Computed values

According to r2SCAN+U, MnSb3(PO4)6 (space group P1) has an incompressibility of 72 GPa.

According to DFT (r2SCAN), TaCo5Ga4 (space group P4/mmm) has an incompressibility of 175 GPa.

According to DFT (PBEsol), cubic GaV4S8 has an incompressibility of 90 GPa. In the lab, it shows a bulk modulus of 116.3 GPa (single crystal, 295 K, single-crystal synchrotron X-ray diffraction in a diamond anvil cell).

According to DFT (r2SCAN), Sc3Ru3Ge2B (space group P-62m) has an incompressibility of 164 GPa.

According to DFT (r2SCAN), Ag3In8Ga (space group Pm-3m) has an incompressibility of 53 GPa.

According to DFT (r2SCAN), Ca3Ga3Al2 (space group Cmcm) has an incompressibility of 52 GPa.

According to DFT (r2SCAN), Y4AuC2Bi (space group P-6m2) has an incompressibility of 86 GPa.

At the DFT (r2SCAN) level, elpasolite Cs2LiTmCl6 shows an incompressibility of 24 GPa.

At the DFT (r2SCAN) level, L21 TiMnRh2 shows an incompressibility of 198 GPa.

At the DFT (r2SCAN) level, Ca2HgPb (space group Fm-3m) shows an incompressibility of 38 GPa.

At the DFT (r2SCAN) level, Sr4CoNbO8 (space group Cmmm) shows an incompressibility of 141 GPa.

According to DFT (r2SCAN), ZrTi3Si4 (space group Pm) has an incompressibility of 152 GPa.

According to DFT (r2SCAN), YOsAl (space group Imma) has an incompressibility of 146 GPa.

At the r2SCAN+rVV10 level, LaRhTe (space group F-43m) shows an incompressibility of 97 GPa.

According to DFT (r2SCAN), TaNbNi6 (space group Pmm2) has an incompressibility of 237 GPa.

According to DFT (r2SCAN), YFe2GeC (space group Cmcm) has an incompressibility of 136 GPa.

According to DFT (PBEsol), PtGeS (space group Pca2_1) has an incompressibility of 155 GPa.

At the DFT (r2SCAN) level, CaSc4Al5 (space group P4/mmm) shows an incompressibility of 69 GPa.

At the DFT (r2SCAN) level, CaMg2BN3 (space group I4/mmm) shows an incompressibility of 107 GPa.

At the DFT (r2SCAN) level, LaCoSi3 (space group I4mm) shows an incompressibility of 120 GPa.

At the DFT (r2SCAN) level, Ta6WAl (space group Pm-3) shows an incompressibility of 206 GPa.

At the PET-OMat-S (machine-learned potential) level, NbMoB2 (space group Pmc2_1) shows an incompressibility of 270 GPa.

According to vdW-DF-cx, rutile MgF2 (space group P4_2/mnm) has an incompressibility of 93 GPa. In experiments on it, the bulk modulus is 99.1 GPa.

At the HSE12s level, Ca2ScAg3 (space group P4/mmm) shows an incompressibility of 44 GPa.